We ran MS2 on hcp Cd and found that its volume is 21.2 Å³ per atom. Measurements on it find a volume of 21.59 Å³/atom (diffraction).
When YMnZn (P63/mmc) is calculated with DFT-r2SCAN, the volume is 20.9 Å³ per atom.